First-principles data

* Ag(C8H6ON4S)(PF6) in Cm: r2SCAN+rVV10 E above hull 268 meV/atom, cohesion energy 4.74 eV per atom, ρ 2.59 g/cm³
* GaInS3 in Cmc21, No. 36, point defect H_{i}, under the most favorable growth conditions for the defect: r2SCAN+rVV10 with HSE06 band edges defect formation energy of the +1 charge state for EF at the valence band edge -0.55 eV, defect formation energy of the -1 charge state for EF at the valence band edge 4.29 eV
* CaRb6O4 in P63mc, No. 186: r2SCAN calculated energy gap 2.03 eV
* Eu2Sn3O8 in C2/m: r2SCAN partial DOS of Eu 5d states at EF per eV and Eu atom 0.018, partial DOS of Eu 4f states at EF per eV and Eu atom 2.78, partial DOS of Sn 5s states at EF per eV and Sn atom 0.033, partial DOS of Sn 5p states at EF per eV and Sn atom 0.005, partial DOS of O 2p states at EF per eV and O atom 0.014
* VBrCl in P3m1, No. 156: HSE06 calculated single-layer band gap 4.27 eV
* SnNiF6 in C2/m, No. 12: r2SCAN+U average volume per atom 14.0 A^3/atom [experiment: SnNiF6 (R-3): volume = 13.18 Å³/atom (diffraction)]
* rhombohedral LiRhO2(10-14) on top of rhombohedral CuRhO2(01-12): r2SCAN+rVV10 with HSE06 band edges valence-band edge of LiRhO2 above that of CuRhO2 -0.227 eV, conduction-band edge of LiRhO2 above that of CuRhO2 0.864 eV
* VSnF2 in C2/m, No. 12: r2SCAN+U+rVV10 EFG Vzz (F) -3.80 ×10²¹ V/m², EFG asymmetry parameter η at the F site 0.12
* GaHg2NaF8 in P2/m, No. 10: r2SCAN enthalpy of formation -2.25 eV per atom
* Cr4GaAgSe8 in F-43m, No. 216: r2SCAN Ag local moment -0.04 Bohr magnetons, Ga local moment 0.03 Bohr magnetons, Cr local moment 2.92 Bohr magnetons
* Ru-terminated ruthenium monosilicide (111)/ruthenium(0001) interface: r2SCAN+rVV10 ideal work of separation (W_sep) 4.23 J/m2, min(W_sep, 2γ_metal) 4.23 J/m2, wetting angle 72 °, interfacial distance 2.06 Å
* Y2Cu3Si in Fmmm, neutral Cu vacancy (site 1 of 2), 36-atom cell: r2SCAN average DOS within approximately ±0.4 eV of the Fermi level 0.565 states/eV per atom